AgPtSb (space group F4̄3m) was studied in GGA-PBEsol, where its density of states within about 0.2 eV of the Fermi level equals 0.494 states/eV per atom, its mean Fermi velocity equals 8.113 10⁵ m/s, its Drude plasma energy (mean over directions) equals 6.646 eV and its resistivity times mean free path, ρλ (mean over directions) equals 9.573 10⁻¹⁶ Ω m².
La₂LuSi₂ (space group P4/mbm) was studied in r²SCAN, where its unscreened plasma energy of free electrons equals 2.34 eV, its lowest plasmon equals 13.39 eV, its sunlight absorbed by an opaque piece equals 49 %, its daylight through a 10 nm film equals 25 %, its width of hyperbolic range equals 0.00 eV and its mean interband ε2 from 800 to 2500 nm equals 24.
Within HSE, WTi3Si2Ge2 (space group Pmmm) is found to have a density of states within about 0.2 eV of the Fermi level of 0.405 states/eV per atom.
CsTaTeO₆ (space group P4₁22) was studied in HSE, where its calculated band gap equals 3.72 eV.
O-site N in Sr₂RhSbO₆ (space group P2₁/c) (at (0.32, 0.01, 0.26) on a 4e lattice site) was studied in r2SCAN with HSE06 band edges (remark: further charges may be stable), where its emission width at 300 K (hole capture at charge -1) equals 0.39 eV.
Within r2SCAN with HSE06 band edges, Ca-site Li in PbSb2O6-type calcium metaantimonate is found to have a unpaired electrons (charge +3) of 2, a unpaired electrons (charge 0) of 1 and a unpaired electrons (charge -1) of 0.00.
RbClF (space group I4/mmm) was studied in GGA-PBEsol, where its shear modulus (Hill average) equals 9.11 GPa, its Young's modulus (Hill average) equals 23.98 GPa, its elastic constant C11 equals 33.60 GPa, its elastic constant C12 equals 15.74 GPa and its elastic constant C13 equals 10.02 GPa.
Sr₅Pb₃ZnO₁₂ (space group P6̄2m) was studied in r²SCAN, where its field gradient Vzz (Pb) equals -35.5 ×10²¹ V/m², its field gradient's asymmetry (Pb) equals 0.91, its field gradient Vzz (Zn) equals 21.8 ×10²¹ V/m², its field gradient's asymmetry (Zn) equals 0.00, its quadrupole coupling size (Zn) equals 64.3 MHz and its highest NQR line (Zn) equals 19.3 MHz.
Within r²SCAN, wöhlerite (Na₂Ca₄ZrNbSi₄O₁₇F) is found to have a volume of 12.8 Å³/atom. As measured, it has a volume of 12.74 Å³/atom (diffraction).
Within r²SCAN, Ti₅Sn₃S (space group P6₃/mcm) is found to have a states at the Fermi level per eV per atom of its element (Ti 3d) of 1.00, a states at the Fermi level per eV per atom of its element (Sn 5s) of 0.004, a states at the Fermi level per eV per atom of its element (Sn 5p) of 0.062 and a states at the Fermi level per eV per atom of its element (S 3p) of 0.067.
Within r²SCAN, CsHgGaTe₃ (space group C2/c) is found to have a density of 5.59 g/cm³, an energy above competing phases of 6 meV/atom and a cohesive energy of 2.46 eV/atom.
Within MACE-MPA-0 (machine-learned potential), BiRuO₃ (space group Pm3̄m) is found to have an energy of formation of -0.84 eV/atom.
Within r2SCAN+rVV10, C₁₉H₁₆BrNO (space group P2₁) is found to have an electron density of states mass of 6.9 m_e, an effective density of conduction states at 300 K of 4.5e+20 per cm³, a distance to the next conduction band of 0.00 eV, a hole mass of 11 m_e, a hole density of states mass of 8.3 m_e and an effective density of valence states at 300 K of 6e+20 per cm³.
Sc₂InGa₂ (space group P4/mbm) was studied in r²SCAN, where its density equals 5.77 g/cm³, its energy above competing phases equals -31 meV/atom, its cohesive energy equals 3.87 eV/atom and its states at Fermi level equals 0.55 per eV per atom.
Within r²SCAN, SrMg₃Cu (space group Pm3̄m) is found to have a field gradient Vzz (Sr) of 0.00 ×10²¹ V/m² and a field gradient Vzz (Cu) of 0.00 ×10²¹ V/m².
Within HSE, CsAl₃(Se₂O₅)₃(SeO₃)₂ (space group P6̄2c) is found to have a calculated least direct gap of 4.98 eV and a calculated band gap with spin-orbit coupling of 4.97 eV.
BaAg2Br4 (space group I-42d) was studied in r2SCAN+rVV10, where its energy above hull equals 59 meV/atom, its cohesive energy equals 3.36 eV/atom and its density equals 5.22 g/cm³.
Within r2SCAN+U, Co₄InO₈ (space group C2/m) is found to have a bulk modulus of 139 GPa.
CaYSn6 (space group P4/mmm) was studied in r²SCAN (remark: metallic, and in good metals electrons carry most of the heat), where its bulk over shear modulus equals 2.40, its longitudinal sound speed equals 3.61 km/s, its transverse sound speed equals 1.87 km/s, its mean sound speed equals 2.09 km/s, its Debye temperature equals 209 K and its minimum lattice thermal conductivity equals 0.46 W/(m K).
Within r²SCAN, ScZr₃Fe₈ (space group R3m) is found to have a mean Bader basin volume (Sc) of 10.9 Å³, a mean Bader basin volume (Zr) of 14.7 Å³ and a mean Bader basin volume (Fe) of 15.3 Å³.
Within r²SCAN, Ag and Cu on each other's sites in AgCu₂PS₄ (space group Pmn2₁) (charge: 0) is found to have an energy to exchange two nearby atoms of 0.29 eV.
Within r2SCAN+rVV10 with HSE06 band edges, a H interstitial in HfS₃ (hafnium trisulphide) (space group Cmcm) (defect formation energy minimized over growth conditions) (remark: further charges may be stable) is found to have a formation energy with Fermi level in mid gap of 1.51 eV.
the NaSrAs(112̄0) surface (space group P6̄2m) was studied in r²SCAN (remark: may be polar), where its surface energy equals 0.73 J/m2.
Within r2SCAN+rVV10, Sr2BiSe4 (space group Pbam) is found to have an absorption of a small sphere in water (400 to 700 nm) of 5.1 μm²/μm³ and an absorption of a small sphere in water (700 to 1350 nm) of 11 μm²/μm³.
Y₂Sb (space group P4/nmm) was studied in r2SCAN+rVV10 (remark: metallic, and in good metals electrons carry most of the heat), where its electronic thermal conductivity by Wiedemann Franz at 300 K (r2SCAN) equals 15 W/(m K), its bulk over shear modulus equals 1.62, its longitudinal sound speed equals 4.53 km/s, its transverse sound speed equals 2.63 km/s, its mean sound speed equals 2.92 km/s, its Debye temperature equals 286 K and its minimum lattice thermal conductivity equals 0.59 W/(m K).
Na3CeBi3Se8 (space group R-3m) was studied in r2SCAN+rVV10, where its electrons per atom (filled shells, Ce 5d) equals 2.1, its electrons per atom (filled shells, Ce 4f) equals 1.0, its band centre from the valence band top (filled shells, Ce 4f) equals -0.57 eV, its electrons per atom (filled shells, Bi 6s) equals 2.0, its band centre from the valence band top (filled shells, Bi 6s) equals -9.77 eV and its electrons per atom (filled shells, Bi 6p) equals 2.2.
a monoclinic gallium(III) selenide (010)/cubic argon (100) stack was studied in r2SCAN+rVV10, where its work of separation equals 0.09 J/m², its shortest distance across equals 3.77 Å and its interface dipole equals 0.10 eV.
Y12Co5Ag (space group Immm) was studied in r²SCAN, where its states at the Fermi level per eV per atom of its element (Y 4d) equals 0.68, its states at the Fermi level per eV per atom of its element (Co 3d) equals 0.40 and its states at the Fermi level per eV per atom of its element (Ag 4d) equals 0.033.
SiGe (110) with a Ti₃Pt overlayer was studied in r²SCAN, where its interface energy equals 0.20 J/m².
Te-site N in ordered ZnTe₀.₅Se₀.₅ (space group R3m) (defect formation energy minimized over growth conditions) was studied in r2SCAN+rVV10 with HSE06 band edges, where its formation energy with Fermi level at valence band top (charge 0) equals 2.13 eV and its formation energy with Fermi level at valence band top (charge -1) equals 2.20 eV.
Ti₄In₂C (space group Pnnm) was studied in r²SCAN, where its largest atomic moment equals 0.45 μB, its magnetisation equals 0.00 T, its size of the spin polarisation at Fermi level equals 0.00 % and its lead of parallel spins over the best other order equals -10 meV per magnetic atom.
Within rVV10, Sn₂MoSiO₆ (space group R3) is found to have a volume of 15.2 Å³/atom.